Task: give the experimental result for ZrSiO4 (zircon, I41/amd, Z = 4, natural lunar, colorless).
Answer: conventional cell volume 261.4 Å³

Q: What conventional cell volume has been measured for PaO (Fm-3m, Z = 4, diffraction)?
A: 122.1 Å³.